DFT results

Within r²SCAN, Bi2Cu5B4O14 (P-1, No. 2) is found to have an elastic constant C11 of 74.6 GPa, an elastic constant C12 of 43.4 GPa, an elastic constant C13 of 48.0 GPa, an elastic constant C22 of 140 GPa, an elastic constant C23 of 50.5 GPa and an elastic constant C33 of 175 GPa.
Within r²SCAN, BaAuZn (C2/m, No. 12) is found to have an average partial charge on barium by Bader partitioning of 1.23 e, an average partial charge on gold by Bader partitioning of -1.13 e and an average partial charge on zinc by Bader partitioning of -0.10 e.
FeNi5Pt6 (Cmmm, No. 65) was studied in r²SCAN, where its electronic DOS at the Fermi energy equals 0.83 per eV per atom.
Within r²SCAN+rVV10 and r²SCAN, Al2TeSe2 (I41md, No. 109) (remark: signs depend on the cell's orientation) is found to have a piezoelectric constant e15 of -0.08 C/m², a piezoelectric constant e31 of -0.11 C/m² and a piezoelectric constant e33 of 0.04 C/m².
CoF2·2H2O (P-1) was studied in r²SCAN+U+rVV10, where its formation enthalpy equals -1.51 eV per atom.
Within PET-MAD-S 1.6 (machine-learned potential), Ta8CuAuAlGa (P422, No. 89) is found to have an energy of mixing ΔE_mix (reference states: Ta8CuAuGa2 and Ta8CuAuAl2, both in space group P422) of 6.486 meV/atom.
Zr3Al3C5 (P63/mmc, No. 194) was studied in r²SCAN+rVV10, where its minimum plasma energy over polarizations equals 0.54 eV, its ratio of the second-largest to the largest principal plasma energy equals 1, its solar absorptance of a flat surface equals 59 %, its daylight transmittance at a film thickness of 10 nm equals 55 %, its plasmonic quality factor −ε_1/ε_2 at 633 nm equals 0.00 and its reflectance at 633 nm equals 32 %.
Within r²SCAN, zinc occupying germanium or silicon sites at the interface of silicon grown on (001)-oriented Si0.75Ge0.25 (sheet concentration of 1.66×10¹⁴ atoms/cm²) (remark: the alloy is an ordered stand-in) is found to have a ΔE vs. main interface site (Si site, Si0.75Ge0.25 atomic layer 1) of 0.08 eV and a site energy w.r.t. the main interface site (substitutional, bulk-like Si) of 0.24 eV.
SrMgIr (Pnma, No. 62) was studied in r²SCAN, where its bare Drude plasma energy equals 3.11 eV, its lowest principal unscreened plasma frequency equals 2.85 eV, its lowest plasmon energy equals 7.40 eV, its solar absorptivity of the opaque material equals 46 %, its T_lum (film thickness 10 nm) equals 28 % and its width of the hyperbolic region equals 0.00 eV.
Within r²SCAN, LiSrCuF6 (P312, No. 149) is found to have a m_e* (DOS) of 7.7 m₀, an effective density of states in the conduction band at room temperature of 5.4e+20 cm^-3, a separation between the lowest conduction band and the next one of the same spin of 0.06 eV, a m_h* of 10 m₀, a DOS effective mass m*_DOS (holes) of 10 m₀ and a 300 K effective density of valence-band states N_V of 8.2e+20 cm^-3.
Ti2V3P5 (R-3m, No. 166) was studied in r²SCAN+rVV10, where its largest site-resolved magnetic moment equals 1.26 μ_B, its saturation magnetisation μ_0M_s equals 0.00 T, its spin polarization ratio at the Fermi energy (absolute value) equals 0.00 % and its energy advantage of parallel spin alignment over the best alternative arrangement equals -95 meV per magnetic atom.
Within r²SCAN with HSE06 band edges, V(Sc) in B-type Sc2O3 (Wyckoff position 4i (0.19, 0, 0.14), at the chemical potential limit that most favours the defect) (remark: further charges may be stable) is found to have a defect formation energy at mid-gap of 1.02 eV.
Within PET-MAD-S 1.6 (machine-learned potential), ZrAl3-type Pd3In (I4/mmm) is found to have a mean atomic volume of 16.0 A^3/atom.
Within r²SCAN, Ba2Al2O5 (I-42m, No. 121) is found to have a maximum zone-centre phonon frequency ω_max of the modelled cell of 858.1 cm⁻¹.
Within r²SCAN+U, stoiberite (Cu5V2O10) is found to have a G-modulus of 38 GPa and a Young's modulus (Y) of 91 GPa.
YSc2Sn (P4/mmm, No. 123) was studied in r²SCAN, where its volume-specific absorption cross-section σ_abs/V of a small sphere in H₂O (400–700 nm) equals 19 μm²/μm³ and its volume-specific absorption cross-section σ_abs/V of a small sphere in H₂O (700–1350 nm) equals 8.1 μm²/μm³.
Within a test of r²SCAN+U's magnetic order (no splitting calculated), Nb2MoO6 (P2/c, No. 13) (remark: not an altermagnet) is found to have a HSE06 mean altermagnetic band splitting of 0.000 eV.
a-SiC1.273 (mass density 2.299 g cm⁻³) was studied in r²SCAN with HSE06's shift (remark: a learned potential made the glass; this method failed a lab check: refractive index), where its refractive index at 633 nm equals 2.811.
S(N) in Sr5Ti2N6 (C2/c, No. 15) (8f position, fractional coordinates 0.21, 0.1, 0.43, synthesis conditions most favouring the defect) was studied in r²SCAN with HSE06 band edges (remark: further charges may be stable), where its defect formation energy ΔH_D,q (q = 0, E_F = E_V) equals 1.85 eV and its defect formation energy ΔH_D,q (q = -1, E_F = E_V) equals 4.64 eV.
Within BEEF-vdW, CrBr3 (R-3, No. 148) is found to have a local spin moment on Cr of 2.91 μ_B. When it is measured, the ordered moment is 2.74 μB (rhombohedral layered, for Cr, 6 K, neutron powder diffraction).
PtAgF6 (R-3, No. 148) (pressurized to 4 GPa) was studied in GGA-PBEsol, where its mean atomic volume equals 12.6 A^3/atom.
YAlGe (Cmcm, No. 63) was studied in GGA-PBEsol, where its DOS near E_F (about ±0.2 eV) equals 0.283 states/eV per atom, its orientationally averaged unscreened plasma frequency equals 3.534 eV and its ρ × λ (directional average) equals 25.56 10⁻¹⁶ Ω m².
MgBe2Te3 (Cmc21, No. 36) was studied in r²SCAN, where its net magnetic moment μ equals 0.00 Bohr magnetons per atom.
Ba2CdPuO6 (P21/c, No. 14) was studied in r²SCAN+U, where its net magnetic moment μ equals 0.00 Bohr magnetons per atom.